Computed values

| Compound | Space group | Functional | V/N [Å3/atom] | experiment |
|---|---|---|---|---|
| RuHg3Sn | R-3m, #166 | r²SCAN+rVV10 | 24 | - |
| MgAl2(AsO4)2(OH)2·8H2O | P-1 | r2SCAN | 8 | volume 8.80 Å³/atom (diffraction) |
| Y3MgAlS7 | P6_3, #173 | r2SCAN | 21 | - |
| AgSb2 | P-3m1, #164 | PBEsol+D3 | 24 | - |